Simulation summary

Au3VTe4 in P-43m; r²SCAN; volumetric mass density 7.853 g/cm³; average distance from each atom to its closest neighbor 2.660 Å; unit cell dimension a 6.246 Å; average Au-site bond length (4 nearest neighbors) 2.685 Å
Li2 Mn1 S4 Si1 in No. 33; r²SCAN; ΔE$_{hull}$ 0.0 meV/atom; cohesive energy (E$_{coh}$) 4.07 eV per atom; volumetric mass density 2.32 g/cm³
Ag2 Au9 Zn1 in No. 123; r²SCAN; reflectivity at 450 nm 42 %; reflectivity at 550 nm 76 %; reflectivity at 633 nm 90 %; reflectivity at 650 nm 90 %
TaW4Mo4 in I4/mmm; r²SCAN (remark: metallic, and in good metals electrons carry most of the heat); Pugh ratio (K/G) 2.10; longitudinal speed of sound 5.58 km/s; transverse wave speed c$_T$ 3.01 km/s; mean sound velocity v$_m$ 3.36 km/s; T$_D$ 398 K; minimum lattice thermal conductivity κ$_{min}$ 1.0 W m-1 K-1
O3-lithium chromite, +1.6% uniaxial strain along [0001]; MACE-MPA-0 (machine-learned potential) (remark: not the ground state; without LO-TO splitting); maximum zone-center phonon frequency (no LO-TO splitting) 509 1/cm [measured: unstrained LiCrO2 (R-3m): highest zone-centre phonon = 589 cm⁻¹ (powder, Raman scattering at ambient conditions)]
Ca4AgZn3 in Pmm2; r²SCAN; reflectivity at 450 nm 63 %; reflectivity at 550 nm 70 %; reflectivity at 633 nm 75 %; reflectivity at 650 nm 76 %
Ge1 Si2 Ta1 W2 in No. 38; r²SCAN; electronic DOS in a window of about ±0.2 eV centered on the Fermi energy 0.516 states/eV per atom
Zr5Sn3Sb in P63/mcm; r²SCAN; unscreened Drude ħω_p 2.74 eV; lowest of the three principal unscreened plasma energies 2.06 eV; energy of the lowest plasmon mode 16.30 eV; percentage of solar radiation absorbed by an opaque slab 48 %; visible light transmittance of a 10 nm film 30 %; width of the hyperbolic region 0.00 eV
Gd4 Te7 in No. 3; HSE; calculated smallest direct band-gap energy E$_g$,dir 0.72 eV; calculated band gap including spin-orbit coupling 0.25 eV
a-HfO$_2$–SrO (53 mol% HfO$_2$, 47 mol% SrO); r²SCAN+rVV10 (remark: a learned potential made the glass; this method failed its lab check; its conductivities tend to be low); thermal conductivity (Allen-Feldman, 100 K) 0.378 W m-1 K-1; thermal conductivity (Allen-Feldman, 150 K) 0.489 W m-1 K-1; thermal conductivity (Allen-Feldman, 200 K) 0.567 W m-1 K-1; thermal conductivity (Allen-Feldman, 250 K) 0.621 W m-1 K-1; thermal conductivity (Allen-Feldman, 400 K) 0.704 W m-1 K-1; thermal conductivity (Allen-Feldman, 500 K) 0.729 W m-1 K-1
Ni3Si2O5(OH)4 in P31m; r²SCAN+U+rVV10; m$_e$* (DOS) 0.30 m0; conduction band effective density of states N$_c$ at 300 K 4.2e+18 per cm³; energy separation to the next conduction band of the same spin 0.90 eV; energy distance to the bottom of the conduction band of opposite spin 0.09 eV; m$_h$* 2.9 m0; valence band DOS mass 4.8 m0
Au2 Ba1 Mg10 in No. 69; r²SCAN; Mg–Au nearest-neighbor distance 2.84 Å; first-neighbor distance r(Mg–Mg) 2.89 Å; Ba–Mg nearest-neighbor distance 3.59 Å